Task: estimate the r2SCAN result for Gd$_3$Ru$_2$Ge$_3$ (Cmcm, #63).
Answer: elastic modulus c$_{44}$ 45.6 GPa, elastic modulus c$_{55}$ 57.2 GPa and elastic modulus c$_{66}$ 66.6 GPa

Q: What does r2SCAN+rVV10 give for Sr$_3$YS$_4$ (Cmmm, #65)?
A: The width of the hyperbolic frequency range is 0.00 eV and the average imaginary part of the interband relative permittivity (800–2500 nm) is 0.64.

Task: estimate the vdW-DF3-opt1 result for Sc$_2$PbHfO$_6$ (R3, #146).
Answer: second-order elastic constant C$_{13}$ 95.08 GPa, second-order elastic constant C$_{33}$ 200.7 GPa, second-order elastic constant C$_{44}$ 58.79 GPa, Poisson's ratio (Voigt–Reuss–Hill average) 0.318, longitudinal sound velocity v$_l$ (polycrystalline) 5.679 km/s and transverse wave speed c$_T$ in a polycrystalline solid 2.936 km/s

Task: estimate the HSE06 result for CdIn$_4$As$_4$S (R3m, #160).
Answer: calculated direct band gap 0.480 eV

Task: estimate the r2SCAN result for KAuS$_2$ (Pmmm, #47).
Answer: atomic volume 26 Å³ per atom

Q: What does an estimate of Ce³⁺'s light (r2SCAN+U ΔSCF and a learned potential's force constants, scaled to measurement) give for La$_6$Sc$_4$GaAl$_4$BO$_{24}$ (I$\bar{4}$c2, #120)?
A: The predicted energy of the 5d–4f luminescence of Ce³⁺ is 1.57 eV.

Task: estimate the r2SCAN result for Ru$_2$MnAl (Fm$\bar{3}$m, #225).
Answer: mean atoms-in-molecules (AIM) basin volume for Ru 18.8 Å3, mean atoms-in-molecules (AIM) basin volume for Mn 9.8 Å3 and mean atoms-in-molecules (AIM) basin volume for Al 5.2 Å3

Q: What does r2SCAN give for tetragonal YAcCo4B4 (P4/mmm)?
A: The plasma frequency is 3.22 eV, the root-mean-square Fermi velocity is 3.51 ×10⁵ m/s, the ρλ is 18.2 ×10⁻¹⁶ Ω m², the min. plasma freq. is 3.10 eV, the largest principal plasma frequency is 3.46 eV and the product of resistivity and electron mean free path along the most favourable axis is 16.4 ×10⁻¹⁶ Ω m².

Task: estimate the r2SCAN result for ordered NbW$_{0.75}$Mo$_{0.25}$ (Pmmm, #47).
Answer: density of states at the Fermi level 0.58 per eV per atom

Task: estimate the mBEEF result for Mn$_2$Ge (P6$_3$/mmc, #194) (-2% uniaxial strain along [0001]) (remark: doubtful).
Answer: atomic volume 13 Å³ per atom

Q: What does r2SCAN with HSE06 band edges give for a Nb atom occupying a Mo lattice site in Mg$_3$MoN$_4$ (Pmn2$_1$, #31) (remark: further charges may be stable)?
A: The no. of unpaired electrons for defect charge +3 is 0.00, the no. of unpaired electrons for defect charge 0 is 1 and the no. of unpaired electrons for defect charge -1 is 0.00.

Q: What does r2SCAN+rVV10 give for C14H20N2O2 (P21/c)?
A: The shortest C–H bond length is 1.08 Å, the NN C–C separation is 1.39 Å, the shortest C–N bond length is 1.41 Å and the shortest C–O bond length is 1.42 Å.

Q: What does r2SCAN give for Zr$_2$Pd$_9$Cu (P4/mmm, #123)?
A: The average imaginary part of the interband relative permittivity (800–2500 nm) is 26.

Q: What does PBEsol+DMFT give for NbPt$_2$SSe$_5$ (P3m1, #156) (at 3 GPa)?
A: The long-time d-shell moment in the paramagnet (maximum over sites) is 0.240 Bohr magnetons, the maximum instantaneous local moment of a d shell is 1.721 Bohr magnetons and the quasiparticle mass enhancement factor m*/m$_b$ is 1.149.

Q: What does r2SCAN+U give for MgTi$_3$O$_6$ (R$\bar{3}$, #148)?
A: The magnitude of C$_Q$(O) is 1.03 MHz and the max. NQR freq. (O) is 0.306 MHz.

Q: What does HSE06 give for rhombohedral neodymium aluminium borate?
A: The lattice contribution to the a-axis thermal conductivity at 300 K (HSE06 + BTE) is 9.53 W/m-K, the κ$_L$ along b at 300 K (BTE, HSE06) is 9.53 W/m-K, the BTE-predicted c-direction phonon thermal conductivity κ$_{ph}$ at 300 K in HSE06 is 9.01 W/m-K, the phonon MFP at 50% of cumulative κ$_L$ at 300 K from the HSE06 Boltzmann transport equation is 21.4 nm, the Tr(κ$_L$)/3 of the isotope-pure crystal at 300 K from the phonon Boltzmann equation with HSE06 is 9.51 W/m-K and the 4ph share of the total scattering rate of heat-carrying phonons at 300 K (HSE06 phonon BTE) is 9.5 %.

Task: estimate the r2SCAN+U result for K$_3$TlCo$_2$F$_9$ (P$\bar{3}$m1, #164).
Answer: electron effective mass 0.80 m₀

Task: estimate the r2SCAN result for InGe$_2$TaO$_8$ (I$\bar{4}$m2, #119).
Answer: convex hull distance ΔE$_{hull}$ 92 meV/atom, cohesive energy 5.54 eV/atom, mass per unit volume 6.91 g cm⁻³ and DFT+SOC formation energy -2.130 eV/atom

Q: What does HSE06 give for KFeCl$_4$ (Pnna, #52)?
A: The calculated min. direct gap is 3.77 eV.

Q: What does MACE-MPA-0 (machine-learned potential) give for LaAl4ScO9 (Cm) (remark: without LO-TO splitting)?
A: The highest optical phonon frequency at Γ is 853 cm⁻¹.

Task: estimate the r2SCAN result for Sc$_5$Fe$_2$Te$_2$ (Cmcm, #63).
Answer: mean atoms-in-molecules (AIM) basin volume for Sc 13.9 Å3, mean atoms-in-molecules (AIM) basin volume for Fe 24.2 Å3 and mean atoms-in-molecules (AIM) basin volume for Te 37.2 Å3

Task: estimate the r2SCAN+U result for Cs$_2$PuCl$_4$F$_2$ (C2/m, #12).
Answer: magnetic moment per atom 0.4 Bohr magnetons per atom

Q: What does r2SCAN, against HSE06's band edges give for a Fe atom occupying a Ti lattice site in cubic SrTiO$_3$ (Pm$\bar{3}$m, #221)?
A: The donor ionization energy is 1.89 eV.

Task: estimate the r2SCAN+rVV10 result for CmTlPo$_2$ (R$\bar{3}$m, #166).
Answer: size of the spin moment μ$_S$ per curium atom with spin-orbit interaction included 6.72 Bohr magnetons

Q: What does r2SCAN+rVV10 give for AgSbTe$_2$ (R$\bar{3}$m, #166)?
A: The bulk modulus B is 57 GPa.
Measurements on AgSbTe2 (Fm-3m) find a bulk modulus of 45 GPa.

Task: estimate the full matrix elements in PBEsol, on HSE06's bands result for CuAl$_3$P$_2$Se$_2$ (P$\bar{4}$m2, #115).
Answer: hole mobility μ$_h$ (full matrix elements) 53 cm²/Vs

Q: What does the study of a defect (r2SCAN, against HSE06's band edges) give for the H interstitial in ordered Na$_{0.5}$Li$_{0.5}$B$_6$C (Imma, #74)?
A: The defect formation energy at mid-gap under the most favorable growth conditions is 1.49 eV.

Q: What does r2SCAN give for Ag$_8$Al$_3$ (C2/m, #12)?
A: The plasma frequency is 7.63 eV, the root-mean-square Fermi velocity is 12.0 ×10⁵ m/s, the ρλ is 10.4 ×10⁻¹⁶ Ω m², the min. plasma freq. is 7.15 eV, the largest principal plasma frequency is 8.14 eV and the product of resistivity and electron mean free path along the most favourable axis is 9.41 ×10⁻¹⁶ Ω m².

Task: estimate the r2SCAN result for a (100)-oriented surface of Nb$_5$Pd$_4$P$_4$ (I4/m, #87) (top layer P, then Nb and NbPd).
Answer: surface energy γ 1.7 J/m2

Task: estimate the r2SCAN result for Ti$_4$AgZn (P4/mmm, #123).
Answer: shear modulus μ 58 GPa and E-modulus 151 GPa

Task: estimate the r2SCAN+rVV10 result for F-43m CdSe(100) on P-3m1 HfS2(0001).
Answer: work of separation 0.27 J/m2, closest atomic contact across the interface 2.94 Å and interfacial dipole energy 0.30 eV

Q: What does LAK give for NaCrSi$_2$O$_6$ (C2/c, #15)?
A: The spin moment per Cr atom is 2.43 Bohr magnetons.
In experiments on it, the ordered moment is 2.3 μB (for Cr).